## a-HfO$_2$-TiO$_2$-SiO$_2$ (molar ratio 59:31:10)
r2SCAN+rVV10 results
remark: a learned potential made the glass
S$_{vib}$ at T = 300 K: 2.24 k_B per atom
zero-point vibrational energy: 73.8 meV/atom

## Zr$_2$MnB$_2$ in P4/mbm
r²SCAN results
distance to the convex hull: 134 meV/atom
energy of cohesion: 5.95 eV/atom
electronic DOS g(E$_F$): 0.70 per eV per atom
γ$_{bare}$: 8.25 mJ/(mol K²)
ρ$_{calc}$: 6.41 g/cm3

## rubidium indium pyrophosphate (RbInP$_2$O$_7$) in P2$_1$/c
r²SCAN results
vibrational entropy at 50 K: 25 J/(mol K)
vibrational entropy at 100 K: 72 J/(mol K)
vibrational entropy at 200 K: 154 J/(mol K)
vibrational entropy at 298 K: 220 J/(mol K)
vibrational entropy at 600 K: 370 J/(mol K)
vibrational entropy at 1000 K: 497 J/(mol K)

## Zn3MoN4 in Pmn21
r2SCAN, harmonic, at constant volume results
r2SCAN harmonic phonon heat capacity at 298 K: 149.6 J/(mol K)

## Ti$_5$Nb$_2$ in C2/c
r²SCAN results
distance to the convex hull: 77 meV/atom
energy of cohesion: 5.11 eV/atom
electronic DOS g(E$_F$): 0.98 per eV per atom
γ$_{bare}$: 16.17 mJ/(mol K²)
ρ$_{calc}$: 5.75 g/cm3

## Ir$_2$CoGa in P4/mmm
r²SCAN results
distance to the convex hull: 74 meV/atom
energy of cohesion: 5.60 eV/atom
electronic DOS g(E$_F$): 0.69 per eV per atom
γ$_{bare}$: 6.48 mJ/(mol K²)
ρ$_{calc}$: 15.9 g/cm3
spin-orbit-corrected formation energy per atom: -0.125 eV/atom

## LaNiRuP$_2$ in I-4m2
r²SCAN results
distance to the convex hull: 67 meV/atom
energy of cohesion: 5.38 eV/atom
electronic DOS g(E$_F$): 0.67 per eV per atom
γ$_{bare}$: 7.90 mJ/(mol K²)
ρ$_{calc}$: 7.00 g/cm3

## La3Ni2B2N3 in I4/mmm
r2SCAN+DMFT at 600 K with a fixed double counting, paramagnetic results
DMFT bandgap E$_g$ in the PM phase: 0.0 eV
mass enhancement m*/m from DFT+DMFT: 1.08
DMFT-calculated electronic heat capacity coefficient per f.u.: 8.1 mJ/(mol K²)
largest single-axis instantaneous local moment from dynamical mean-field theory: 0.99 μB
largest screened local moment along one axis from paramagnetic DMFT: 0.04 μB
measured: band gap = 0 eV (a metal, no gap), Sommerfeld coefficient = 26 mJ/(mol K²) (roughly, with some nitrogen vacancies, from the low-temperature heat capacity, on a polycrystal)

## Co$_4$InS$_8$ in F-43m
PBEsol+DMFT results
coefficient of the T-linear term in the electronic heat capacity: 43.72 mJ/(mol K²)

## Y$_6$AlSi$_2$ in P-62m
r2SCAN, harmonic results
upper-to-lower edge frequency ratio of the lowest phonon band gap (r2SCAN, 1 if no gap): 1.3
r2SCAN zero-point vibrational energy: 28.6 meV/atom
vib. entropy (298 K, r2SCAN): 319.5 J/(mol K)
harmonic vibrational heat capacity per unit volume at 298 K calculated with r2SCAN: 1.492 MJ/(m³·K)

## Th$_3$PN$_6$ in Cmc2$_1$
r²SCAN results
distance to the convex hull: 119 meV/atom
energy of cohesion: 6.49 eV/atom
electronic DOS g(E$_F$): 0.58 per eV per atom
γ$_{bare}$: 13.7 mJ/(mol K²)
ρ$_{calc}$: 8.90 g/cm3
spin-orbit-corrected formation energy per atom: -1.506 eV/atom

## AgCu$_2$SbS$_4$ in I-42m
r²SCAN results
heat capacity C$_p$ at 300 K: 188.0 J/(mol K)
specific heat capacity at 300 K: 0.387 J/(g K)

## FeGa$_2$Al$_6$, (10-10)-oriented slab, about 12 Å thick, orientation given in the ordered crystal's axes, with thallium in place of the outermost aluminum
PBEsol+DMFT results
coefficient of the T-linear term in the electronic heat capacity: 13.032 mJ/(mol K²)

## Hf$_2$Ti$_2$O in P4/mmm
PBEsol+DMFT results
coefficient of the T-linear term in the electronic heat capacity: 9.985 mJ/(mol K²)

## Ti$_3$TaCo$_4$ in R-3m
r²SCAN results
distance to the convex hull: 13 meV/atom
energy of cohesion: 5.46 eV/atom
electronic DOS g(E$_F$): 0.69 per eV per atom
γ$_{bare}$: 13.04 mJ/(mol K²)
ρ$_{calc}$: 8.54 g/cm3
spin-orbit-corrected formation energy per atom: -0.347 eV/atom

## CaSc$_2$Ni$_3$ in P4/mmm
r²SCAN results
distance to the convex hull: 100 meV/atom
energy of cohesion: 4.32 eV/atom
electronic DOS g(E$_F$): 0.63 per eV per atom
γ$_{bare}$: 8.94 mJ/(mol K²)
ρ$_{calc}$: 5.01 g/cm3